Se2 Th1 (Pnma, #62), T = 300 K by r2SCAN+rVV10 -> frequency below which heat is carried in 100 nm grains (50%) 46 cm-1, frequency below which heat is carried in 100 nm grains (90%) 142 cm-1
Li1 Ru1 Zn2 (P4/mmm, #123) by MACE-MPA-0 (machine-learned potential) -> lowest optical phonon at the zone centre (negative if imaginary) 103.0 cm⁻¹
Hf2 Na1 Te4 (P2/m, #10) by r2SCAN+rVV10 -> wavelength (dip in reflectance) 450 nm, reflectance (dip in reflectance) 19 %
Y3Fe7B2 (R-3m) by r²SCAN -> shear modulus 75.7 GPa, Young's modulus 187 GPa, Poisson ratio 0.24, density 6.62 g/cm³, hydrostatic bulk modulus 118 GPa, universal anisotropy index 0.03
Ir1 Ru2 (P63/mmc, #194), wavelength: 633, thickness: 10 by GGA-PBEsol -> yellowness b* 1, chroma C* 1, share of sunlight that a flat surface absorbs 22 %, transmittance of daylight through a film 10 nm thick 8 %, width of the hyperbolic range of photon energy 0.00 eV, contrast of the reflectance between polarisations at 633 nm 6 points
Fe3 Pt5 (Cmmm, #65) by r²SCAN -> states at the Fermi level per eV per atom of its element (Fe 3d) 0.45, states at the Fermi level per eV per atom of its element (Pt 5d) 0.28
YZrSb (I4/mmm) by r²SCAN -> lattice constant a 4.276 Å, lattice constant c 16.66 Å, density 6.585 g/cm³, mean distance to the nearest neighbour 3.070 Å, mean distance from Zr to its 8 nearest neighbours 3.049 Å [experiment: a = 4.245 Å (powder X-ray diffraction)]
Ag1 Fe2 Sc5 (I4/mcm, #140) by r²SCAN -> plasma frequency 1.99 eV, rms Fermi velocity 1.87 ×10⁵ m/s, resistivity times mean free path 26.8 ×10⁻¹⁶ Ω m², lowest plasma frequency 1.87 eV, highest plasma frequency 2.04 eV, resistivity times mean free path along best axis 25.0 ×10⁻¹⁶ Ω m²
Ba1 Ge2 Ir1 Rh1 (I-4m2, #119) by r²SCAN -> mean Bader basin volume (Ba) 26.0 Å³, mean Bader basin volume (Rh) 19.2 Å³, mean Bader basin volume (Ir) 22.4 Å³, mean Bader basin volume (Ge) 19.6 Å³
Co1 Hf2 Rh1 (P4/mmm, #123) by r²SCAN -> interband ε2 (0.5 eV) 43, interband ε2 (0.75 eV) 30, interband ε2 (1 eV) 27, interband ε2 (1.25 eV) 27, interband ε2 (1.5 eV) 20, interband ε2 (2 eV) 14
Hf1 N4 Ti2 (Cmcm, #63) by HSE06+SOC -> undoped Seebeck coefficient (a, 300 K) -64 μV/K, undoped Seebeck coefficient (a, 600 K) -88 μV/K, undoped Seebeck coefficient (a, 900 K) -93 μV/K, undoped Seebeck coefficient (b, 300 K) -13 μV/K, undoped Seebeck coefficient (b, 600 K) -19 μV/K, undoped Seebeck coefficient (b, 900 K) -18 μV/K
Ba3 Pt1 Se2 (Immm, #71), T = 300 K by r2SCAN+rVV10 -> lattice thermal conductivity within one 100 nm grain (a) 2.5 W/(m K), lattice thermal conductivity within one 100 nm grain (b) 3.1 W/(m K), lattice thermal conductivity within one 100 nm grain (c) 2.2 W/(m K)
Cl6 Hf1 Hg3 S2 (P21/c, #14) by r2SCAN+rVV10 -> energy above hull 0.0 meV/atom, cohesive energy 3.18 eV/atom, density 5.68 g/cm³, formation energy with spin-orbit coupling -1.266 eV/atom
Al3 Ti2 (P4/m, #83) by r²SCAN -> field gradient Vzz (Ti) -2.60 ×10²¹ V/m², field gradient's asymmetry (Ti) 0.97, quadrupole coupling size (Ti) 15.5 MHz, highest NQR line (Ti) 2.99 MHz
Ba1 F6 Si1 (R-3m, #166), (11-20)-oriented surface, top layer 2 F, then BaSiF2, from the bulk band edges by HSE -> surface electron affinity 0.29 eV
C10H22Cl4N2Pt (P21/c, #14) by r2SCAN+rVV10 -> mean Bader basin volume (N) 10.4 Å³, mean Bader basin volume (H) 5.5 Å³, mean Bader basin volume (Pt) 21.2 Å³, mean Bader basin volume (C) 7.7 Å³, mean Bader basin volume (Cl) 30.1 Å³
C6 N4 (P21/c, #14), at 0.5 gigapascals by PBEsol+D3(BJ) -> computed smallest direct gap 2.103 eV
Fe2 O7 Pt2 (Fd-3m, #227) by r2SCAN+U -> computed least direct gap 1.51 eV, computed band gap with spin-orbit coupling 1.43 eV
Al1 Ca1 Ge2 In1 (P3m1, #156) by GGA-PBEsol -> lowest optical phonon at the zone centre (negative if imaginary) 69.69 cm⁻¹
Hf2 N3 Y1 (P-3m1, #164) by r2SCAN, harmonic -> lowest optical phonon at Γ (negative if imaginary) by r2SCAN 101 cm⁻¹, highest phonon at Γ without the LO shift by r2SCAN 524 cm⁻¹, lowest phonon among the waves that double the cell (negative if imaginary) by r2SCAN 69 cm⁻¹, most imaginary phonon (negative, or 0 if there is none) by r2SCAN 0 cm⁻¹, top of the phonon spectrum by r2SCAN 534 cm⁻¹, mean phonon frequency by r2SCAN 322 cm⁻¹
Pd16SbP5 (P-1) by r²SCAN -> states at the Fermi level 0.39 per eV per atom
Ag1 Al2 Y1 (C2/m, #12), neutral Al monovacancy (VAl), 36-atom simulation cell, with respect to the elemental phases by HSE (remark: doubtful: it includes the strain energy of another functional's geometry) -> formation energy 1.79 eV
Ca2Au3In4Ge2 (Cmmm) by r²SCAN -> interband ε2 (3 eV) 13, interband ε2 (5 eV) 4.5
Mn1 Np1 O5 Pb1 (P-1, #2) by r2SCAN+U -> energy above hull 108 meV/atom, density 7.65 g/cm³
Bi1 Cu1 O1 Te1 (P4/nmm, #129), uniaxial [100] strain of +1.5%, laterally clamped by PET-MAD-S 1.6 (machine-learned potential) -> lowest optical phonon at the zone centre (negative if imaginary) 30.28 cm⁻¹
Ag1 In1 S1 Se1 (Cc, #9) by HSE -> volume 26.5 Å³/atom
Ge1 Pb1 S4 Tl2 (P21/c, #14), (30-2)-oriented surface, top layer S (out of TlPbGeS3), then half a plane of TlS, Tl0.5Pb0.5Ge0.5S0.5 (out of TlPbGeS3), Tl0.5Pb0.5Ge0.5S2.5 (out of TlPbGeS3), half a plane of TlS, TlS, TlPbGeS2 (out of TlPbGeS3) and TlPbGeS3, from the bulk band edges by HSE -> surface electron affinity 3.31 eV
Nb3 O10 V1 (Pm, #6) by rev-vdW-DF2 -> volume 12.5 Å³/atom
Cs1 P1 S4 Sn1 (Pnma, #62), Mössbauer signal from 119Sn nuclei by r2SCAN+rVV10 -> isomer shift against CaSnO3 or SnO2 (Sn) 3.84 mm/s, quadrupole splitting (Sn) -0.87 mm/s, field gradient Vzz (Sn) 10.1 ×10²¹ V/m², field gradient's asymmetry (Sn) 0.51
C6H10Cl2Cu2N2O2 (C2/c, #15) by r2SCAN+rVV10 -> mean Bader charge (N) -1.10 e, mean Bader charge (H) 0.12 e, mean Bader charge (Cu) 0.75 e, mean Bader charge (C) 0.55 e, mean Bader charge (O) -1.18 e, mean Bader charge (Cl) -0.69 e
Ag2NiF6 (P42/mnm) by r2SCAN+U -> computed whole band gap of the insulating spin 3.93 eV
chalcopyrite ZnSnP2, uniaxial [001] strain of +1.6% by CAM-B3LYP+SOC -> computed smallest direct gap 3.957 eV, energy relative to the unstrained cell 1.649 meV/atom, uniaxial stress, positive in tension 1.456 GPa [experiment: ZnSnP2 (chalcopyrite, I-42d): band gap 1.45 eV (300 K, direct, undoped)]